| crystal | space group | case | method | remark | result | expt. |
|---|---|---|---|---|---|---|
| wurtzite-stannite MgCu$_{2}$SiS$_{4}$ | - | Pt dopant on a Mg site, 1 in 4 | HSE06 hybrid DFT | - | computed max. energy gap near E$_{F}$ 1.836 eV; computed E$_{gap}$ (HOMO-LUMO) 0.631 eV | undoped MgCu2SiS4 (Pmn21): band gap = 3.2 eV (powder, UV/Vis/NIR diffuse reflectance) |
| ordered Sn$_{0.2}$Si$_{0.3}$Ge$_{0.5}$ | R3m | +1.5% shear strain between [0001] and [1-100] | r2SCAN meta-GGA | without LO-TO splitting | highest Γ-point phonon frequency 393 1/cm | - |
| RbBeBr$_{3}$ | C2/m | - | r²SCAN+rVV10 | - | V$_{zz}$ at the Rb nucleus 1.55 ×10²¹ V/m²; EFG asymmetry parameter η at the Rb site 0.50; abs(C$_{Q}$) for Rb 5.01 MHz; Rb NQR frequency ν$_{NQR}$ (highest line) 2.61 MHz; V$_{zz}$ at the Be nucleus -0.20 ×10²¹ V/m²; EFG asymmetry parameter η at the Be site 0.86 | - |
| FePt5 | Cmmm | - | HSE06 hybrid DFT | - | min. optical phonon freq. at Γ (imag. as negative) 96.89 1/cm | - |
| LaY3O6 | Ia-3 | O migration by the vacancy mechanism, charge: -2, path: the easiest | r²SCAN on a learned potential's paths | - | activation energy for migration 0.71 eV | - |
| SrPdSn2Si | I4mm | - | r2SCAN meta-GGA | - | C$_{11}$ 102 GPa; C$_{12}$ 53.1 GPa; C$_{13}$ 57.6 GPa; C$_{33}$ 110 GPa; C$_{44}$ 36.9 GPa; C$_{66}$ 32.6 GPa | - |
| MgAg$_{5}$Sb | P4/mmm | - | r2SCAN meta-GGA | - | resistivity × MFP, worst axis 11.6 ×10⁻¹⁶ Ω m² | - |
| CuAl | P2$_{1}$/m | - | r2SCAN meta-GGA | - | optical dielectric constant (real part, 633 nm) -2.8; dielectric loss factor ε″ at 633 nm wavelength 30 | - |
| Na$_{12}$Sr$_{2}$Ca(CN$_{2}$)$_{9}$ | P$\bar{3}$m1 | - | r2SCAN meta-GGA | - | high-frequency relative permittivity 2.99; wavenumber of the softest optical phonon 71 1/cm; highest zone-centre vibrational frequency including the LO shift 2144 1/cm; inverse effective dielectric constant (1/ε$_{∞}$ − 1/ε_0) 0.232 | - |
| Mg$_{4}$Rh$_{3}$Cu | I4/mmm | - | r2SCAN meta-GGA | - | absorption cross section per unit volume of a small sphere in water from 400 to 700 nm 23 μm²/μm³; absorption cross section per unit volume of a small sphere in water from 700 to 1350 nm 4.8 μm²/μm³ | - |
| BaCd$_{2}$CoF$_{8}$ | P2/m | - | r²SCAN+U shifted to the HSE06 gap | - | index of refraction at 17° to the a-axis for a wavelength of 589 nm 1.56; principal index of refraction at λ = 589 nm with vibration direction 18° from c 1.57; b-axis refractive index at 589 nm 1.59 | - |
| VFe4AlSi2 | R3m | R3m order with 25% unlike pairs | DFT (PBEsol) | - | DOS near E$_{F}$ (about ±0.4 eV) 0.493 states/eV per atom; energy measured from that of the R$\bar{3}$m ordering with an unlike-pair fraction of 100% 76.19 meV per atom | - |